First-principles data

crystal; space group; case; method; remark; volume per atom [Å^3/atom]; experimental value
MgAg2Zn; Imm2; -; DFT-r2SCAN; -; 16.6; MgAg2Zn (Fm-3m): volume 16.78 Å³/atom (diffraction)
orthorhombic Hg₃ZnSTe₃; Amm2; -; r²SCAN+SOC; -; 30.9; -
CrRhAs; P-62m; spins parallel; DFT (LDA); doubtful; 13.8; CrRhAs (P-62m): volume 14.58 Å³/atom (diffraction)
InPS4; P21/c; -; r²SCAN+rVV10; -; 24.3; InPS4 (I-4): volume 23.87 Å³/atom (diffraction)